Simulation summary

Within r2SCAN+rVV10, 1T-niobium ditelluride is found to have a volume of 27.2 Å³ per atom. As measured, NbTe2 (C2/m) has a volume of 26.20 Å³/atom (diffraction).
Na2 O2 Si1 Te1 (#4) was studied in r2SCAN, where its density equals 3.16 g/cm³, its energy above competing phases equals 158 meV/atom and its cohesive energy equals 4.38 eV/atom.
Within r2SCAN+rVV10, P4 Si2 W1 (#194) is found to have a formation energy of -0.29 eV per atom.
Bi1 F1 S1 (#87) was studied in r2SCAN, where its density equals 5.51 g/cm³, its energy above competing phases equals 69 meV/atom and its cohesive energy equals 3.37 eV/atom.
Within WC, PbSrGe2O6 (P4/mmm) (on the lattice of BaSrGe2O6) (remark: doubtful) is found to have a density of states within about 0.2 eV of the Fermi level of 0.048 states/eV per atom.
Se2 Sn3 Te1 (#164) was studied in LDA, where its lowest optical phonon at the zone centre (negative if imaginary) equals 36.90 cm⁻¹.
Within r2SCAN, Mg3 Ni1 Pd2 Sn3 (#119) is found to have a magnetic moment of 0.00 μB per atom.
Within r2SCAN, La1 P1 S3 Th1 (#11) is found to have a density of 6.11 g/cm³, an energy above competing phases of 53 meV/atom and a cohesive energy of 5.74 eV/atom.
Au1 F1 Sr1 Te1 (#129) was studied in r2SCAN+rVV10 with independent particles and HSE06's gap, where absorption reaches 1 per μm, where its photon energy at which absorption reaches 1 per μm equals 1.56 eV.
Within PBEsol, C2 N1 Ta1 Ti2 (#164) is found to have a density of 8.646 g/cm³, a mean distance to the nearest neighbour of 2.149 Å, a lattice constant a of 3.058 Å, a lattice constant c of 7.462 Å and a mean distance from the Ta site to its 6 nearest neighbours of 2.194 Å.
Within r2SCAN+rVV10, Li1 Nb2 Se4 (#58) is found to have a density of 5.98 g/cm³, a cohesive energy of 4.88 eV/atom and a states at Fermi level of 0.46 per eV per atom.
Within r2SCAN+rVV10, CsBrF6 (cesium hexafluorobromate) (#148) is found to have a calculated band gap of 4.30 eV.
As1 Bi2 S2 (#12) was studied in r2SCAN, averaged at 300 K, where its mean hole mass equals 0.31 mₑ.
Within PBE+D3(BJ), an atomically thin sheet of Bi1 Br1 In1 P1 (double layer, interlayer rotation 180°, Bi at the Br top site) is found to have a lattice constant a of 3.990 Å, a mean distance to the nearest neighbour of 2.831 Å, a height between the outermost atoms of 13.74 Å and a spacing of the two layers' centres of 8.685 Å.
Within LDA, rock-salt zinc oxide is found to have a volume of 9.3 Å³ per atom. Experiment gives ZnO (P63mc) a volume of 11.90 Å³/atom (293 K, diffraction).
Cl9 Mo2 Rb3 (#160) was studied in PBE, where its magnetic moment equals 0.00 μB per atom.
Ag3 Ge1 Te4 (#121) was studied in linear response in PBEsol, where its electron-phonon coupling λ equals 0.35.
Within r2SCAN, BeWO4 (beryllium tungstate) (#216) is found to have a volume of 20.0 Å³ per atom.
Bi1 F6 K1 Na2 (#31) was studied in r2SCAN+rVV10, where its volume equals 13.4 Å³ per atom.
Er1 Ga3 Mg1 (#63) was studied in a learned potential, quasi-harmonic to first order, on a structure that the potential relaxed and DFT didn't, where its mean linear thermal expansion at 300 K by a learned potential equals 14.7 10⁻⁶/K, its mean linear thermal expansion from 300 to 1000 K by a learned potential equals 15.1 10⁻⁶/K, its mean Grüneisen parameter at 300 K by a learned potential equals 1.42, its thermal pressure coefficient at 300 K by a learned potential equals 2.76 MPa/K, its thermal expansion along a at 300 K by a learned potential equals 13.5 10⁻⁶/K and its thermal expansion along b at 300 K by a learned potential equals 12.9 10⁻⁶/K.
Within LDA (VWN), Cu1 Ni1 Sn2 (#164) is found to have a calculated band gap of 0.00 eV.
ordered Ga0.5Al0.5As (#156) was studied in PBEsol+D3(BJ), where its volume equals 22.2 Å³ per atom.
Pr2MgAg3Au4 (R-3m) was studied in r2SCAN, where its formation energy equals -0.53 eV per atom.
B2 Mg1 O5 Zn1 (#2) (temperature: 300) was studied in Boltzmann equation in r2SCAN, where its mean lattice thermal conductivity at 300 K by the Boltzmann equation in r2SCAN equals 3.17 W/(m K), its lattice thermal conductivity in r2SCAN at 300 K in the worst direction equals 2.13 W/(m K), its ratio of the lattice thermal conductivity in r2SCAN at 300 K in the best direction to that in the worst equals 2.2, its mean width of the phonons, as a share of their frequency, in r2SCAN at 300 K equals 3.1 % and its share of the lattice thermal conductivity that is tunnelling between modes at 300 K by the Boltzmann equation in r2SCAN equals 17 %.